Computed values

In experiments on PdTe2 (P-3m1), the plasma energy is 4.5 eV (roughly, in the basal plane, at a low temperature, from the optical conductivity's spectral weight, on a single crystal).
Q: What does r2SCAN+rVV10 give for 1T-PdTe2?
A: The unscreened plasma energy of free electrons is 5.64 eV, the least unscreened plasma energy over polarisations is 5.29 eV, the lowest plasmon is 18.69 eV, the plasmonic quality −ε1/ε2 at 633 nm is 1.1, the sunlight absorbed by an opaque piece is 25 % and the daylight through a 10 nm film is 21 %.

Q: What does r2SCAN+rVV10 give for Bi2 N2 Se3 (P-1)?
A: The electron mass within layers is 0.14 m_e, the electron density of states mass is 0.53 m_e, the effective density of conduction states at 300 K is 9.7e+18 per cm³, the distance to the next conduction band is 0.42 eV, the hole mass is 1.1 m_e and the hole mass within layers is 0.99 m_e.

Q: What does r2SCAN+rVV10 give for rhombohedral Y2C(0001) on a cubic Ir(111) substrate?
A: The work of separation is 4.40 J/m², the shortest distance across is 2.75 Å and the contact potential is -1.59 eV.

Task: estimate the PBEsol result for C1 Mn2 Si2 Zr2 (I4/mmm).
Answer: shear modulus (Hill average) 119.0 GPa, Young's modulus (Hill average) 296.0 GPa, elastic constant C11 389.3 GPa, elastic constant C12 137.7 GPa, elastic constant C13 72.60 GPa and elastic constant C33 391.5 GPa

Q: What does r2SCAN give for B1 Rh1 (P-6m2)?
A: The formation energy is -0.28 eV/atom.

Q: What does r2SCAN+rVV10 and r2SCAN give for 1T-ZrS2?
A: The electron Frohlich coupling is 1.48, the electron polaron binding is 57 meV, the electron polaron mass is 0.97 m_e, the hole Frohlich coupling is 1.74, the hole polaron binding is 71 meV and the mean longitudinal polar phonon is 39 meV.

Task: estimate the r2SCAN result for the Cd–BeTe(110) interface.
Answer: interface energy 0.206 J/m²

Q: What does r2SCAN give for recoil-free γ-ray resonance absorption by antimony-121 in Cd1 Ga1 O5 Sb1 (C2/c)?
A: The isomer shift against InSb (Sb) is 8.51 mm/s, the quadrupole coupling (Sb) is 1.78 mm/s, the field gradient Vzz (Sb) is -4.07 ×10²¹ V/m² and the field gradient's asymmetry (Sb) is 0.49.

Q: What does r2SCAN+rVV10 give for orthorhombic CaH2(001) on a tetragonal Bi2O2Te(112) substrate?
A: The work of separation is 1.11 J/m², the shortest distance across is 2.13 Å and the interface dipole is -1.07 eV.

Q: What does r2SCAN give for Ca1 O6 Os1 Ti1 (C2)?
A: The Curie Weiss temperature is 44 K.

Task: estimate the r2SCAN+rVV10 result for Ba1 F1 Se1 (C2/m).
Answer: electron mass (at 21° from [101]) 1.3 m_e, electron mass (at 11° from [10−1]) 2.7 m_e and electron mass (along b) 4.5 m_e

Task: estimate the r2SCAN result for ZnIn4Sn (P21/c).
Answer: states at Fermi level with spin-orbit coupling 0.40 per eV per atom

Task: estimate the PET-OMAD-S (machine-learned potential) result for Pd1 Sb1 Sr1 (P-6m2) (uniaxial strain ∥ [1-100]: +1%).
Answer: volume 26.2 Å³/atom

In experiments on PbTe (Fm-3m), a = 6.46 Å (cubic, 298 K).
Q: What does HSE06 give for B1 PbTe?
A: The lattice constant a is 6.518 Å.

Q: What does r2SCAN+rVV10 give for a configurationally random alloy of ZnSnxSi1−xAs2 (x = 0.25) (I-42d)?
A: The mixing energy is 9.5 meV/atom, the interaction parameter is 0.203 eV per shared site, the density is 4.99 g/cm³ and the volume above Vegard's law is 0.0 %.

Q: What does r2SCAN+U give for LiNiMnO4 (Imma)?
A: The volume is 9.6 Å³/atom.

Task: estimate the r2SCAN+rVV10 result for Cu2 Te3 Zr1 (C2/m).
Answer: formation energy -0.60 eV/atom

Q: What does r2SCAN give for Al2 La3 Pt4 (C2/m)?
A: The resistivity times mean free path along worst axis is 23.6 ×10⁻¹⁶ Ω m².

Task: estimate the r2SCAN+rVV10 result for Br4 Ga1 K2 Na1 (P2/m).
Answer: field gradient Vzz (Na) 0.151 ×10²¹ V/m², field gradient's asymmetry (Na) 0.14, quadrupole coupling size (Na) 0.379 MHz, highest NQR line (Na) 0.190 MHz, field gradient Vzz (Ga) 0.39 ×10²¹ V/m² and field gradient's asymmetry (Ga) 0.75

Task: estimate the HSE06 result for RbAgHfTe3 (P21/m).
Answer: computed least direct gap 0.77 eV, computed band gap with spin-orbit coupling 0.58 eV and computed least direct gap with spin-orbit coupling 0.61 eV

Q: What does r2SCAN give for B4 Eu1 O7 (Pmn2_1)?
A: The vibrational free energy (50 K) is 119 meV/atom, the vibrational free energy (100 K) is 118 meV/atom, the vibrational free energy (200 K) is 114 meV/atom, the vibrational free energy (298 K) is 105 meV/atom, the vibrational free energy (600 K) is 53 meV/atom and the vibrational free energy (1000 K) is -63 meV/atom.

Task: estimate the r2SCAN result for Al1 Ga1 Pd1 Ru1 (Pmmm).
Answer: width of hyperbolic range 0.00 eV and mean interband ε2 from 800 to 2500 nm 16

Q: What does r2SCAN+U give for Li7Mn9Rh7O32 (R3m) (element: Li) (remark: may include the filling of a band)?
A: The binding energy of the loosest Li atom is 4.20 eV and the voltage for the loosest Li atom is 4.20 V.

Q: What does HSE06 give for the Li1 Sb1 Sr1 (001) surface (Pnma) (terminated by Sr over Sb, from the bulk band edges)?
A: The surface electron affinity is 1.12 eV.